Hg1 O2 Zn1 (space group Pna21)
functional: r2SCAN
CV,m at 50 K: 30.4 J/(mol K)
CV,m at 100 K: 50.8 J/(mol K)
CV,m at 200 K: 71.6 J/(mol K)
CV,m at 298 K: 82.8 J/(mol K)
CV,m at 600 K: 94.4 J/(mol K)
CV,m at 1000 K: 97.6 J/(mol K)

RbSmS2 (space group R-3m)
functional: r2SCAN+rVV10
CV,m at 50 K: 34.4 J/(mol K)
CV,m at 100 K: 66.0 J/(mol K)
CV,m at 200 K: 88.4 J/(mol K)
CV,m at 298 K: 94.4 J/(mol K)
CV,m at 600 K: 98.4 J/(mol K)
CV,m at 1000 K: 99.2 J/(mol K)

H2 Si1 (space group P21/m)
functional: r2SCAN+rVV10
CV,m at 50 K: 9.0 J/(mol K)
CV,m at 100 K: 15.6 J/(mol K)
CV,m at 200 K: 28.2 J/(mol K)
CV,m at 298 K: 38.1 J/(mol K)
CV,m at 600 K: 53.7 J/(mol K)
CV,m at 1000 K: 63.0 J/(mol K)

alpha-bismuth tetratitanate (Bi2Ti4O11)
functional: r2SCAN
CV,m at 50 K: 56 J/(mol K)
CV,m at 100 K: 136 J/(mol K)
CV,m at 200 K: 262 J/(mol K)
CV,m at 298 K: 326 J/(mol K)
CV,m at 600 K: 394 J/(mol K)
CV,m at 1000 K: 413 J/(mol K)

picromerite (K2Mg(SO4)2·6H2O)
functional: r2SCAN
CV,m at 50 K: 96 J/(mol K)
CV,m at 100 K: 195 J/(mol K)
CV,m at 200 K: 322 J/(mol K)
CV,m at 298 K: 409 J/(mol K)
CV,m at 600 K: 558 J/(mol K)
CV,m at 1000 K: 639 J/(mol K)
measured: heat capacity 106 cal/(mol K) for K2Mg(SO4)2(H2O)6 (292 to 323 K)

Ag2 Ba1 Se4 Si1 (space group I222)
functional: r2SCAN+rVV10
CV,m at 50 K: 94.4 J/(mol K)
CV,m at 100 K: 144.0 J/(mol K)
CV,m at 200 K: 176.8 J/(mol K)
CV,m at 298 K: 188.0 J/(mol K)
CV,m at 600 K: 196.8 J/(mol K)
CV,m at 1000 K: 198.4 J/(mol K)

Al8 Cr4 Tb1 (space group I4/mmm)
functional: r2SCAN
CV,m at 50 K: 40 J/(mol K)
CV,m at 100 K: 144 J/(mol K)
CV,m at 200 K: 254 J/(mol K)
CV,m at 298 K: 289 J/(mol K)
CV,m at 600 K: 315 J/(mol K)
CV,m at 1000 K: 321 J/(mol K)

wurtzite BeS (space group P63mc)
functional: r2SCAN
CV,m at 50 K: 2.2 J/(mol K)
CV,m at 100 K: 10.6 J/(mol K)
CV,m at 200 K: 26.6 J/(mol K)
CV,m at 298 K: 36.0 J/(mol K)
CV,m at 600 K: 45.6 J/(mol K)
CV,m at 1000 K: 48.2 J/(mol K)
measured: BeS (F-43m): heat capacity 34 J/(mol K) (298 K)

As2 Ca1 Sr1 (space group P-62m)
functional: r2SCAN+rVV10
CV,m at 50 K: 34.4 J/(mol K)
CV,m at 100 K: 70.4 J/(mol K)
CV,m at 200 K: 90.8 J/(mol K)
CV,m at 298 K: 95.6 J/(mol K)
CV,m at 600 K: 98.8 J/(mol K)
CV,m at 1000 K: 99.2 J/(mol K)

Ge1 Sc1 Tb1 (space group I4/mmm)
functional: r2SCAN
CV,m at 50 K: 27.0 J/(mol K)
CV,m at 100 K: 53.7 J/(mol K)
CV,m at 200 K: 68.4 J/(mol K)
CV,m at 298 K: 71.7 J/(mol K)
CV,m at 600 K: 74.1 J/(mol K)
CV,m at 1000 K: 74.4 J/(mol K)

Ba6 Pd1 S5 (space group C2/m)
functional: r2SCAN+rVV10
CV,m at 50 K: 136 J/(mol K)
CV,m at 100 K: 229 J/(mol K)
CV,m at 200 K: 278 J/(mol K)
CV,m at 298 K: 289 J/(mol K)
CV,m at 600 K: 296 J/(mol K)
CV,m at 1000 K: 299 J/(mol K)

Mg1 Mn2 O8 V2 (space group Amm2)
functional: r2SCAN+U
CV,m at 50 K: 38 J/(mol K)
CV,m at 100 K: 105 J/(mol K)
CV,m at 200 K: 196 J/(mol K)
CV,m at 298 K: 242 J/(mol K)
CV,m at 600 K: 296 J/(mol K)
CV,m at 1000 K: 313 J/(mol K)

Al1 P1 Se4 (space group P-42c)
functional: r2SCAN+rVV10
CV,m at 50 K: 52.8 J/(mol K)
CV,m at 100 K: 85.8 J/(mol K)
CV,m at 200 K: 120.0 J/(mol K)
CV,m at 298 K: 133.8 J/(mol K)
CV,m at 600 K: 145.2 J/(mol K)
CV,m at 1000 K: 148.2 J/(mol K)

3R-silver aluminate (AgAlO2)
functional: r2SCAN
CV,m at 50 K: 10.8 J/(mol K)
CV,m at 100 K: 26.4 J/(mol K)
CV,m at 200 K: 55.2 J/(mol K)
CV,m at 298 K: 72.8 J/(mol K)
CV,m at 600 K: 91.2 J/(mol K)
CV,m at 1000 K: 96.4 J/(mol K)

Ag6 F12 Sb1 (space group R-3)
functional: r2SCAN
CV,m at 50 K: 171 J/(mol K)
CV,m at 100 K: 287 J/(mol K)
CV,m at 200 K: 388 J/(mol K)
CV,m at 298 K: 426 J/(mol K)
CV,m at 600 K: 460 J/(mol K)
CV,m at 1000 K: 469 J/(mol K)

Ag1 Ge1 In1 Se4 (space group I-4)
functional: r2SCAN+rVV10
CV,m at 50 K: 71.4 J/(mol K)
CV,m at 100 K: 123.2 J/(mol K)
CV,m at 200 K: 157.5 J/(mol K)
CV,m at 298 K: 166.6 J/(mol K)
CV,m at 600 K: 172.2 J/(mol K)
CV,m at 1000 K: 173.6 J/(mol K)

Bi2SeS2 (space group R-3m)
functional: r2SCAN+rVV10
CV,m at 50 K: 55.0 J/(mol K)
CV,m at 100 K: 91.5 J/(mol K)
CV,m at 200 K: 114.0 J/(mol K)
CV,m at 298 K: 119.5 J/(mol K)
CV,m at 600 K: 123.5 J/(mol K)
CV,m at 1000 K: 124.0 J/(mol K)

Ho2Ti2O7 (holmium titanate) (space group Fd-3m)
functional: r2SCAN
CV,m at 50 K: 44 J/(mol K)
CV,m at 100 K: 94 J/(mol K)
CV,m at 200 K: 172 J/(mol K)
CV,m at 298 K: 213 J/(mol K)
CV,m at 600 K: 255 J/(mol K)
CV,m at 1000 K: 267 J/(mol K)

Br6 K4 Mn1 (space group R-3c)
functional: r2SCAN+U+rVV10
CV,m at 50 K: 148 J/(mol K)
CV,m at 100 K: 229 J/(mol K)
CV,m at 200 K: 262 J/(mol K)
CV,m at 298 K: 268 J/(mol K)
CV,m at 600 K: 273 J/(mol K)
CV,m at 1000 K: 274 J/(mol K)

As1 Cu1 O4 Tl1 (space group C2/c)
functional: r2SCAN
CV,m at 50 K: 41.3 J/(mol K)
CV,m at 100 K: 73.5 J/(mol K)
CV,m at 200 K: 112.7 J/(mol K)
CV,m at 298 K: 134.4 J/(mol K)
CV,m at 600 K: 161.0 J/(mol K)
CV,m at 1000 K: 169.4 J/(mol K)

Cu2 Ge1 S4 Sr1 (space group P3221)
functional: r2SCAN
CV,m at 50 K: 58.4 J/(mol K)
CV,m at 100 K: 115.2 J/(mol K)
CV,m at 200 K: 165.6 J/(mol K)
CV,m at 298 K: 182.4 J/(mol K)
CV,m at 600 K: 195.2 J/(mol K)
CV,m at 1000 K: 197.6 J/(mol K)

fluorite-type platinum dialuminide (PtAl2) (space group Fm-3m)
functional: r2SCAN
CV,m at 50 K: 15.9 J/(mol K)
CV,m at 100 K: 37.8 J/(mol K)
CV,m at 200 K: 60.9 J/(mol K)
CV,m at 298 K: 67.8 J/(mol K)
CV,m at 600 K: 72.9 J/(mol K)
CV,m at 1000 K: 74.1 J/(mol K)

tellurium-I (Te)
functional: r2SCAN+rVV10
CV,m at 50 K: 15.1 J/(mol K)
CV,m at 100 K: 21.5 J/(mol K)
CV,m at 200 K: 24.0 J/(mol K)
CV,m at 298 K: 24.5 J/(mol K)
CV,m at 600 K: 24.8 J/(mol K)
CV,m at 1000 K: 24.9 J/(mol K)
measured: heat capacity 25.07 J/(mol K) (300 K)

Cl1 Er1 Mo1 O4 (space group C2/m)
functional: r2SCAN
CV,m at 50 K: 33.6 J/(mol K)
CV,m at 100 K: 76.3 J/(mol K)
CV,m at 200 K: 118.3 J/(mol K)
CV,m at 298 K: 137.2 J/(mol K)
CV,m at 600 K: 161.0 J/(mol K)
CV,m at 1000 K: 169.4 J/(mol K)

Ag6 F12 Sn1 (space group R-3)
functional: r2SCAN
CV,m at 50 K: 163 J/(mol K)
CV,m at 100 K: 291 J/(mol K)
CV,m at 200 K: 395 J/(mol K)
CV,m at 298 K: 431 J/(mol K)
CV,m at 600 K: 462 J/(mol K)
CV,m at 1000 K: 469 J/(mol K)

orthorhombic Ag3Sn
functional: r2SCAN
CV,m at 50 K: 58.8 J/(mol K)
CV,m at 100 K: 86.0 J/(mol K)
CV,m at 200 K: 96.0 J/(mol K)
CV,m at 298 K: 98.0 J/(mol K)
CV,m at 600 K: 99.2 J/(mol K)
CV,m at 1000 K: 99.6 J/(mol K)

MgZn3(CO3)4 (space group R-3)
functional: r2SCAN
CV,m at 50 K: 36 J/(mol K)
CV,m at 100 K: 126 J/(mol K)
CV,m at 200 K: 242 J/(mol K)
CV,m at 298 K: 306 J/(mol K)
CV,m at 600 K: 410 J/(mol K)
CV,m at 1000 K: 460 J/(mol K)

F2 O6 P2 Pt1 (space group P-3)
functional: r2SCAN+rVV10
CV,m at 50 K: 26 J/(mol K)
CV,m at 100 K: 70 J/(mol K)
CV,m at 200 K: 135 J/(mol K)
CV,m at 298 K: 176 J/(mol K)
CV,m at 600 K: 235 J/(mol K)
CV,m at 1000 K: 258 J/(mol K)

Nb2 O8 Ti1 Zn1 (space group P2)
functional: r2SCAN
CV,m at 50 K: 29 J/(mol K)
CV,m at 100 K: 88 J/(mol K)
CV,m at 200 K: 178 J/(mol K)
CV,m at 298 K: 226 J/(mol K)
CV,m at 600 K: 276 J/(mol K)
CV,m at 1000 K: 290 J/(mol K)

Cu2ZnSnS4 (CZTS) (space group P-42c)
functional: r2SCAN
CV,m at 50 K: 56.0 J/(mol K)
CV,m at 100 K: 110.4 J/(mol K)
CV,m at 200 K: 164.0 J/(mol K)
CV,m at 298 K: 181.6 J/(mol K)
CV,m at 600 K: 195.2 J/(mol K)
CV,m at 1000 K: 197.6 J/(mol K)
measured: Cu2ZnSnS4 (I-4): heat capacity 190 J/(mol K) (polycrystal, 295 K, relaxation calorimetry)

B11 TiAu
functional: r2SCAN
CV,m at 50 K: 16.6 J/(mol K)
CV,m at 100 K: 32.2 J/(mol K)
CV,m at 200 K: 43.8 J/(mol K)
CV,m at 298 K: 47.0 J/(mol K)
CV,m at 600 K: 49.2 J/(mol K)
CV,m at 1000 K: 49.6 J/(mol K)

Al1 O5 Sr2 V1 (space group Ima2)
functional: r2SCAN+U
CV,m at 50 K: 25.2 J/(mol K)
CV,m at 100 K: 73.8 J/(mol K)
CV,m at 200 K: 139.5 J/(mol K)
CV,m at 298 K: 173.7 J/(mol K)
CV,m at 600 K: 207.9 J/(mol K)
CV,m at 1000 K: 217.8 J/(mol K)